Measured properties

formula & method & unit cell volume [Å³] \\
\hline
CsTaN2 (Fd-3m, Z = 8) & experiment & 668 \\
Cu2Se (berzelianite, approximately C1 type, Fm-3m, Z = 4) & experiment & 199 \\
Zn4B6SeO12 (I-43m, Z = 2, 280 K, diffraction) & experiment & 454 \\
BaSnHg (P63/mmc, 6 atoms per cell, diffraction) & experiment & 199 \\
RbYTe2O6 (Pnma, Z = 4, 298 K, diffraction) & experiment & 716 \\
Nb8Cu2O21 (C2/m, Z = 2, 223 K, diffraction) & experiment & 678 \\
CaMoO4 (I41/a, Z = 4, 298 K, diffraction) & experiment & 312 \\
NaMgF3 (Pnma, 20 atoms per cell, 75 K, diffraction) & experiment & 223 \\
FeS (tetragonal anti-PbO type, P4/nmm, Z = 2, single crystal, 298 K, powder XRD) & experiment & 68 \\
Ca2PClO4 (Pbcm, 32 atoms per cell, diffraction) & experiment & 467 \\
C7H3ClN2O2 (P-1, 30 atoms per cell, 294 K, diffraction) & experiment & 387 \\
ZrHg (tetragonal, AuCu type, P4/mmm, Z = 1) & experiment & 41 \\